Y₂UPuO₈ [Pmmm]; r2SCAN meta-GGA; hull distance: 11 meV/atom; atomisation energy per atom: 7.00 eV per atom; density ρ: 8.64 g/cm3; SOC-corrected formation energy: -3.713 eV per atom
BaAlNbO₅ [C2/c], erbium substituting for barium, at the chemical potential limit most favorable to the defect; r²SCAN with HSE06 band edges (remark: further charges may be stable); formation energy with the Fermi level at midgap: -1.11 eV
CaRhGa2 [Cmcm]; r2SCAN meta-GGA; B0: 61 GPa
W₅Ta [P4/mmm], -2% equibiaxial strain in (001); EAM (force field); strain energy: 19.80 meV/atom; ⟨σ∥⟩ (tension positive): -9.819 GPa
ScTi2Al2 [P4/mbm]; r2SCAN meta-GGA; dNN(Al–Al): 2.64 Å; Ti–Al nearest-neighbor distance: 2.69 Å; Sc–Al nearest-neighbor distance: 2.96 Å
Ca₂VO₄Cl [Pbcm], nitrogen substituting for oxygen, lattice site 8e (0.46, 0.23, 0.62), growth environment where the defect forms most readily; r²SCAN with HSE06 band edges; defect formation energy ΔHD,q (q = +3, EF = EV): -0.18 eV; defect formation energy ΔHD,q (q = +2, EF = EV): 0.20 eV; defect formation energy ΔHD,q (q = +1, EF = EV): 0.98 eV; defect formation energy ΔHD,q (q = 0, EF = EV): 2.73 eV; defect formation energy ΔHD,q (q = -1, EF = EV): 4.61 eV
HgZn₃S₄ [P4̄3m]; HSE06 hybrid DFT; calculated smallest direct gap: 2.39 eV; calculated energy gap including spin-orbit interaction: 2.36 eV; calculated SOC-corrected minimum direct gap: 2.36 eV
As₂SnTeSe₄ [P1], lattice fixed to that of Sb₂SnTeSe₄; HSE06 hybrid DFT; calculated band gap: 1.63 eV
Ca2ScNi3As4 [P-4m2]; r2SCAN meta-GGA; real permittivity ε′ at 633 nm: 4.7; Im(ε) at 633 nm: 11
IrGa₃ [P4₂/mnm], conduction electrons; HSE06 + spin-orbit coupling; maximum PF/τ at 300 K: 8.3 ×10¹⁰ W/(m K² s); maximum PF/τ at 600 K: 27 ×10¹⁰ W/(m K² s); maximum PF/τ at 900 K: 51 ×10¹⁰ W/(m K² s)
R-3m GeSb2Te4(0001) on P21/c Ba2TiO4(001); r²SCAN+rVV10 with HSE06 band edges; VBO (film − the substrate): 1.41 eV; CBO (film − the substrate): -4.12 eV
PdSbS [Pca2₁]; r2SCAN meta-GGA; interband ε2 at 0.5 eV: 39; interband ε2 at 0.75 eV: 29; interband ε2 at 1 eV: 14; interband ε2 at 1.25 eV: 14; interband ε2 at 1.5 eV: 16; interband ε2 at 2 eV: 18
SrCa5Zn6 [Cmmm]; r2SCAN meta-GGA; unscreened free-electron (Drude) plasma energy: 5.25 eV; lowest principal unscreened plasma frequency: 4.96 eV; lowest plasmon energy ħω_pl: 9.53 eV; plasmonic quality factor −ε1/ε2 at 633 nm: 0.15; solar absorptance at zero transmittance: 30 %; T_vis of a 10 nm film: 37 %
ZnSi3P2 [C2]; LAK; enthalpy of formation: -0.28 eV per atom
Pr₃NS₃ [Pnma]; r2SCAN meta-GGA; me*[010]: 0.34 m_0; electron effective mass along the c axis: 0.79 m_0; me* along a: 0.88 m_0
SrIrZn [Imma]; DFT (PBEsol); enthalpy of formation: -0.24 eV per atom
Sc₄AsTe₃ [Cmmm]; r2SCAN meta-GGA; a: 8.272 Å; cell parameter along the b axis: 11.62 Å; lattice constant c: 4.064 Å; density ρ: 5.421 g/cm3; average nearest-neighbour interatomic distance: 2.794 Å
BaNbP2 [R-3m]; PBEsol+DMFT; largest screened d-shell local moment in the paramagnetic phase: 0.225 μ_B; maximum equal-time d-shell moment: 1.728 μ_B; quasiparticle mass renormalization: 1.141
Ta₂WN₃ [Cm]; r2SCAN meta-GGA; average of the 6 shortest interatomic distances from the W site: 2.214 Å
Sc4SnSiN [Cmcm]; r2SCAN meta-GGA; ħω_p: 2.02 eV; root-mean-square Fermi velocity: 1.98 ×10⁵ m/s; product of electrical resistivity ρ and carrier mean free path λ: 26.0 ×10⁻¹⁶ Ω m²; minimum plasma frequency: 2.00 eV; max. plasma freq.: 2.04 eV; product of resistivity and electron mean free path along the most favourable axis: 24.6 ×10⁻¹⁶ Ω m²
Sr₃Ca₄ [Immm]; r2SCAN meta-GGA; enthalpy of formation: 0.02 eV per atom
La₂Pd₃P₄ [P4̄m2]; r2SCAN meta-GGA; intensity reflection coefficient at 450 nm: 43 %; intensity reflection coefficient at 550 nm: 40 %; intensity reflection coefficient at 633 nm: 37 %; intensity reflection coefficient at 650 nm: 37 %
CaLaAlSiN4 [P21]; an estimate of Ce³⁺'s light (PBEsol ΔSCF and a learned potential's force constants); estimated Stokes shift for trivalent cerium: 0.22 eV; predicted full width at half maximum of each of the two Ce³⁺ emission sub-bands at 300 K: 190 meV
TaRuSb [F-43m], +3.6% uniaxial strain along [001], other dimensions held; HSE06 hybrid DFT; calculated band gap: 1.23 eV
Pt₄SeS₃ [P4̄m2], for T = 600 K; r2SCAN meta-GGA; 3rd-order/2nd-order force ratio in percent for thermal displacements with classical statistics: 19; percent 4-phonon contribution to τ⁻¹ of heat-carrying phonons: 14; off-diagonal contribution to lattice thermal conductivity in percent: 1
rhombohedral Ni₃S₂; r2SCAN meta-GGA; minimum over directions of the r2SCAN phonon-limited resistivity ρ at 300 K: 18.03 μΩ·cm; r2SCAN electrical resistivity anisotropy ratio (max/min): 1.04; electrical resistivity due to phonon scattering at 77 K, calculated with Ziman's formula and the r2SCAN functional: 1.73 μΩ·cm; temperature coefficient of the phonon-limited resistivity at 300 K in r2SCAN: 0.403 % per K; Drude momentum relaxation time at T = 300 K calculated with r²SCAN: 26.6 fs; unscreened plasma frequency ωp from the r²SCAN functional: 3.18 eV
AgAl₃As₂Se₂ [P4̄m2]; r2SCAN meta-GGA; enthalpy of formation: -0.67 eV per atom
Nb₄C₃P [P6₃/mmc]; r2SCAN meta-GGA; enthalpy of formation: -0.75 eV per atom
α-Cu3V2O8 [P-1], Fe substituting for Cu (5-fold site), 1 in 6; r2SCAN meta-GGA; net μ_spin per cell: 9 μ_B; highest spin moment of any atom: 3.890 μ_B
melt-quenched amorphous GaO (atomic ratio Ga:O = 40:60), potassium interstitial; HSE06 hybrid DFT (remark: this method failed its lab check; a learned potential made the glass; only 2 of 6 sites gave a value); site-to-site spread (1σ) of the (+1/0) transition level above the valence band maximum: 0.14 eV
Sr₆Fe(CN₂)₂N₃ [P2₁2₁2]; r2SCAN meta-GGA; calculated band gap: 1.17 eV
La₂PdPt₃Sb₄ [P4̄m2]; r2SCAN meta-GGA; Bader volume averaged over La sites: 23.1 Å³; Bader volume averaged over Pd sites: 20.6 Å³; Bader volume averaged over Pt sites: 24.7 Å³; Bader volume averaged over Sb sites: 22.3 Å³